First-principles data

[DFT (PBEsol)] InPt2Li (P4/mmm): magnetization M = 0.00 μB/atom
[r2SCAN+rVV10] Na2SiTe4 (P-1): volume per atom = 34.3 A^3/atom
[DFT (PBE)] ZrI2Cl2 (Cmmm): mass per unit volume = 3.27 g cm⁻³, E_hull (compound itself excluded from the hull) = 91 meV per atom, cohesive energy per atom = 3.65 eV/atom
[MACE-MPA-0 (machine-learned potential)] ZrGeC2 (R3m): elastic tensor component C11 = 5.74 GPa, elastic tensor component C12 = 239.0 GPa, elastic tensor component C13 = 86.61 GPa, elastic tensor component C33 = 186.5 GPa, elastic tensor component C44 = -279.1 GPa
[HSE06 hybrid DFT] AlAuSiSe4 (I-4): theoretical smallest direct band-gap energy Eg,dir = 2.62 eV, theoretical electronic band gap Eg with SOC included = 2.38 eV
[phonons alone in r2SCAN, at 300 K] RhScH3 (Cmcm): electron λ_mfp (300 K, r2SCAN) = 28.1 nm
[r2SCAN+U] VCoK2F6 (Fm-3m): mass per unit volume = 3.64 g cm⁻³, E_hull (compound itself excluded from the hull) = 40 meV per atom
[PET-OMAD-S (machine-learned potential)] zinc blende BeS, -3% uniaxial deformation along [111]: lowest zone-center optical phonon frequency (negative if imaginary) = 581.4 1/cm
[r2SCAN meta-GGA] Pt2YCa (Fm-3m): theoretical band gap = 0.00 eV
[r2SCAN meta-GGA] ReLi2O3 (R-3c): mass per unit volume = 7.83 g cm⁻³, E_hull (compound itself excluded from the hull) = 116 meV per atom, cohesive energy per atom = 5.05 eV/atom
[PBE+U] Cr2CuO4 (P21/c): maximum local magnetic moment = 2.46 Bohr magnetons, saturation magnetisation μ_0M_s = 0.82 T, energy change from FM to the most stable non-FM ordering = 37 meV per magnetic atom [experimental value: Cr2CuO4 (Fddd): ordered moment = 2.61 μB (for Cr, 2 K, neutron powder diffraction); Cr2CuO4 (I41/amd): net moment = 0.104 μB/atom (at 2 K, by SQUID magnetometry, on a powder)]
[r2SCAN meta-GGA] ZnEu2O2Cl4 (P-4m2) (remark: the magnetic order is undecided): maximum local magnetic moment = 5.99 Bohr magnetons, saturation magnetisation μ_0M_s = 0.74 T, Fermi-level spin polarization magnitude = 100 %, energy change from FM to the most stable non-FM ordering = 0.0 meV per magnetic atom
[r2SCAN meta-GGA] CuMn6Rb2P5 (I4mm): theoretical band gap = 0.00 eV
[PBEsol+DMFT at 600 K, paramagnetic] Fe2Na4O5 (P-1), double counting: following, kelvin: 600: DMFT bandgap Eg in the PM phase = 3.4 eV, largest long-lived local moment along one axis in paramagnetic DMFT = 4.6 Bohr magnetons, largest instantaneous local magnetic moment along one axis from DMFT = 4.67 Bohr magnetons
[DFT (PBE)] Ga4SrBaTe8 (C2), -0.75% uniaxial deformation along [001]: theoretical band gap = 0.20 eV
[vdW-DF3-opt2] LiBrO3·H2O (P1): theoretical band gap = 3.77 eV
[PBE+D3(BJ)] B1 CdO, +0.8% uniaxial deformation along [111]: DOS within ~0.2 eV of EF = 0.040 states/eV per atom
[r2SCAN meta-GGA] ThCr2Si2-type Ni2LaAs2: mass per unit volume = 7.78 g cm⁻³, cohesive energy per atom = 4.69 eV/atom, D(EF) = 0.50 per eV per atom
[r2SCAN meta-GGA] Fe2Sr2NaO6 (I4/mmm): volume per atom = 12.6 A^3/atom
[r2SCAN meta-GGA] P3NSe3 (R3): electronic contribution to the dielectric constant = 7.82
[GFN1-xTB (tight binding)] zinc-blende AlP (F-43m), +2% uniaxial strain along [001], other dimensions held: strain energy = 2.653 meV per atom, stress along the uniaxial loading direction (positive for tension) = 1.941 GPa
[DFT-LDA] Pt2GeSi, (100) film, about 7 Å thick (on the ordered crystal's own axes), with Pd for the outermost Ge: WF = 5.16 eV
[r2SCAN+rVV10] PdGe2Se2S2 (P2/m): theoretical band gap = 0.96 eV
[WC] PtZrSi2 (Pmn21), (100) surface, slab thickness = 6.1 Å: DOS within ~0.2 eV of EF = 0.500 states/eV per atom
[r2SCAN+rVV10] CaHBr (P4/nmm): pressure derivative of the average refractive index (dn/dP) = 38.61 10⁻³ per GPa, largest stress-optical coefficient = 32.83 per TPa
[PBE+D3(BJ)] TaHfS2Te2 (P2/m), two-dimensional (2D) nanosheet, layer count 1: formation energy per atom = -0.83 eV/atom
[r2SCAN, from the optical spectrum] IrRbO3 (Cmcm), wavelength: 633, thickness: 10: Drude plasma frequency = 2.58 eV
[r2SCAN+rVV10] Y2MgSe4 (Fd-3m): magnetization M = 0.00 μB/atom
[r2SCAN+rVV10] Mg2AsI (P3m1): magnetization M = 0.00 μB/atom
[r2SCAN meta-GGA] Nowotny–Juza ZnLiN, P = 10 GPa: volume per atom = 9.0 A^3/atom [experimental value: ZnLiN (F-43m) at ambient pressure: volume = 9.67 Å³/atom (diffraction)]
[r2SCAN+rVV10] CsK4Bi2 (R-3m): magnetization M = 0.00 μB/atom
[DFT-LDA] GaBeLa (P-6m2): mass per unit volume = 5.96 g cm⁻³, D(EF) = 1.19 per eV per atom